DFT results

We ran r2SCAN+rVV10 on ScAlCl6 [R3] and found that its formation energy is -2.17 eV/atom.
We ran r2SCAN on YMgPt4B4 [C2] and found that its bulk modulus is 169 GPa.
When WC-type molybdenum phosphide (-0.75% strain applied along the [1-100] axis) is calculated with PET-OMAD-S (machine-learned potential), the energy relative to the unstrained cell is 0.514 meV/atom and the uniaxial stress, positive in tension is -1.590 GPa.
We ran r2SCAN on As8P8Te4 [P21/c] and found that its mass that the first step takes up as O2 is 23.6 %.
When palladium sulfide [P42/mmc] is calculated with PBEsol, the lowest optical phonon at the zone centre (negative if imaginary) is 110.7 cm⁻¹.
When La2RhBr2 [R-3m] is calculated with r2SCAN+D3, the density is 5.80 g/cm³ and the states at Fermi level is 0.61 per eV per atom.
We ran r2SCAN+rVV10 on AgBiCdSe3 [Imm2] and found that its magnetic moment is 0.00 μB/atom.
We ran r2SCAN+rVV10 on YPoCl [Cmcm] and found that its density is 5.65 g/cm³ and its cohesive energy is 4.61 eV/atom.
When CsThBrCl3F [Pnma] is calculated with r2SCAN+rVV10, the density is 3.73 g/cm³ and the cohesive energy is 4.66 eV/atom.
We ran HSE06+D3 on K2MgH4 [I4/mmm] and found that its calculated band gap is 4.69 eV.
When CsRbGe2Cl6 [P4/mmm] is calculated with PBE, the calculated band gap is 0.67 eV.
We ran r2SCAN on EuGa4 [I4/mmm] and found that its volume is 20.2 Å³/atom. In experiments on EuGa4 (I4/mmm), the volume is 20.94 Å³/atom (diffraction).